lithium triniobate [C2/c, #15] by AM05 => computed direct band gap 3.098 eV [lab value: LiNb3O8 (P21/c): band gap = 3.89 eV (powder, optical absorption edge)]
C2SiTi [P6_3mc, #186] by HSE06 => computed direct band gap 1.886 eV
AgBiBr6Li2 [R3, #146] by HSE12s => computed direct band gap 4.019 eV
CdI6Mg2 [C2/m, #12] by HSE06+D3 => computed direct band gap 3.686 eV